Calculated properties

At the r2SCAN+rVV10 level, La2GeBr2 (space group R-3m, #166) shows an electron density of states mass of 2.0 m_e, an effective density of conduction states at 300 K of 7.3e+19 per cm³, a distance to the next conduction band of 1.51 eV, a hole mass of 1.7 m_e, a hole density of states mass of 5.5 m_e and an effective density of valence states at 300 K of 3.2e+20 per cm³. According to r²SCAN, fergusonite samarium niobate has a mean on site force constant (Sm) of 217 N/m, a mean on site force constant (Nb) of 607 N/m and a mean on site force constant (O) of 217 N/m. At the B3LYP level, wurtzite ZnO (space group P63mc) shows a volume of 12.3 Å³ per atom. Experiment gives it a volume of 11.90 Å³/atom (293 K, diffraction). According to r²SCAN, BaMoO6Se (space group P2_1/c, #14) has a rms displacement at 298 K (Ba, a) of 0.119 Å, a rms displacement at 298 K (Ba, b) of 0.101 Å, a rms displacement at 298 K (Ba, c) of 0.098 Å, a rms displacement at 298 K (Mo, a) of 0.086 Å, a rms displacement at 298 K (Mo, b) of 0.079 Å and a rms displacement at 298 K (Mo, c) of 0.090 Å.